First-principles data

triclinic F13Ge2Sc2Te (space group P-1), start: HSE06; GW (G₀W₀@HSE06); calculated bandgap energy 4.43 eV
tetragonal GeRh2SiSr(110) surface (space group P4/nmm), 6.3 Å slab; hybrid DFT (HSE06); calculated bandgap energy 0.00 eV
CmAt2 (space group R3m); hybrid DFT (HSE06); calculated bandgap energy 0.73 eV
LaZn2GeO (space group Cmcm), on the lattice of LaZn2GeC; vdW-DF-cx; calculated bandgap energy 0.00 eV
tetragonal tungsten tetrachloride oxide (space group I4), -0.5% isotropic strain within the (001) plane; HSEsol; calculated bandgap energy 2.85 eV
AgCoIrO6 (space group P-31c); hybrid DFT (HSE06); calculated bandgap energy 0.00 eV
orthorhombic Ca2HfO4 (space group Pbam); r2SCAN0; calculated bandgap energy 6.58 eV
delafossite copper(I) gallium oxide (space group R-3m); TPSS; calculated bandgap energy 0.98 eV [experimental value: band gap = 2.55 eV (powder, optical absorption)]
orthorhombic Co2MoTaW2 (space group Fmm2), constrained to the TaNb2MoCo2 lattice; hybrid DFT (HSE06); calculated bandgap energy 0.00 eV
monoclinic Br12MoS2 (space group C2/m); hybrid DFT (HSE06); calculated bandgap energy 1.28 eV
orthorhombic CdS3Zn2 (space group Imm2); WC; calculated bandgap energy 1.56 eV
trigonal EuMg2Sb2 (space group P-3m1); HSE06+D3; calculated bandgap energy 0.97 eV
cubic Fr2NaCmBr6 (space group Fm-3m); hybrid DFT (HSE06); calculated bandgap energy 5.34 eV
WTiSn2Se8 (space group C2/m), on the lattice of WTiSn2S8; hybrid DFT (HSE06); calculated bandgap energy 0.00 eV
tetragonal NbRu5Si4 (space group P4/mmm); DFT (r2SCAN); calculated bandgap energy 0.00 eV
rhombohedral CoNi (space group R-3m); optB86b-vdW; calculated bandgap energy 0.00 eV